DFT results

## As3PbRh6Sb (space group P-6m2, no. 187)
r2SCAN meta-GGA results
magnetic moment per atom: 0.00 μ_B/atom

## Mn2NaSbTe (space group P4mm, no. 99)
r2SCAN meta-GGA results
maximum local magnetic moment: 4.18 Bohr magnetons
saturation magnetization: 0.00 T
energy gain of the FM state over the most stable alternative spin configuration: -342 meV per magnetic atom

## MnNi(10-10) surface (space group R-3m, no. 166), 4.9 Å film
DFT (PBEsol) results
remark: doubtful
calculated bandgap energy: 0.00 eV
measured: bulk MnNi (L1_0, P4/mmm): band gap 0 eV (a metal, no gap)

## HfN (hafnium nitride) (space group Pm-3m, no. 221)
r2SCAN meta-GGA results
volume: 14.3 Å3/atom
measured: HfN (Fm-3m): volume 11.53 Å³/atom (diffraction)

## Cd-doped GaSe (10^17.5 cm⁻³) grown at 700 °C with an anion share of 1
VASP (PBEsol with hybrid band edges) results
log10 hole carrier concentration (cm-3): 16.52
log₁₀(solubility/cm⁻³): 17.09
thermodynamic supersaturation: 0.151 eV

## alpha-PtO2 (space group P-3m1)
r2SCAN+rVV10 results
barrier height for layer gliding: 5.23 meV Å⁻²
energy barrier for interlayer sliding at the more resistant gap if two exist: 5.23 meV Å⁻²

## KFeO2 (potassium ferrite) (space group Pnma, no. 62)
r2SCAN+U results
ρ_calc: 3.21 g/cm3

## AlF6In (space group Imma, no. 74)
r2SCAN meta-GGA results
volume: 17.3 Å3/atom